Computed values

LaYH₄ in #123 (1/1 superlattice) was studied in DFT (PBEsol), where its average volume per atom equals 12.9 Å³/atom.
Within HSE06 hybrid DFT, LuMoO₄I in #12 is found to have an average volume per atom of 18.9 Å³/atom.
Y3ScIr4 in P4/mmm was studied in PET-OMat-S (machine-learned potential), where its average volume per atom equals 19.3 Å³/atom.
Ge2Te3 in P1 was studied in r2SCAN+D4, where its average volume per atom equals 36.0 Å³/atom.
Ca₅Au₂O₈ in #2 (treated as non-magnetic) was studied in r2SCAN meta-GGA, where its average volume per atom equals 14.5 Å³/atom.
CrAs₃ in #204 was studied in r2SCAN meta-GGA, where its average volume per atom equals 20.3 Å³/atom.
Within r2SCAN meta-GGA, YCu₂ScO₄ in #164 is found to have an average volume per atom of 14.0 Å³/atom.
Ca₃NBi in #194 was studied in r2SCAN+rVV10, where its average volume per atom equals 24.5 Å³/atom. As measured, Ca3NBi (Pm-3m) has a volume of 23.36 Å³/atom (diffraction).
Within DFT (PBEsol), PuIn₃ in #123 (+2.4% (001) biaxial strain) (remark: not the ground state) is found to have an average volume per atom of 24.6 Å³/atom.
Ta₂₇N in #139 (treated as non-magnetic) was studied in r2SCAN meta-GGA, where its average volume per atom equals 17.6 Å³/atom.
Y₂Al₂SnSi in #38 was studied in r2SCAN meta-GGA, where its average volume per atom equals 21.6 Å³/atom.
Within r2SCAN+U+rVV10, Na2VCl5 in C2/m is found to have an average volume per atom of 24.7 Å³/atom.
SnS (tin(II) sulfide) in #62 was studied in HSE06+D3, where its average volume per atom equals 22.9 Å³/atom. When it is measured, the volume is 24.31 Å³/atom (diffraction).
Within r2SCAN+rVV10, CaCd₃Cl₈ in #166 is found to have an average volume per atom of 25.3 Å³/atom.
Within r2SCAN+rVV10, HfPtS₃Te in #156 (+4.5% [0001] uniaxial strain) is found to have an average volume per atom of 23.8 Å³/atom.
Pd₂Ag₅Al in #55 was studied in r2SCAN meta-GGA, where its average volume per atom equals 16.2 Å³/atom.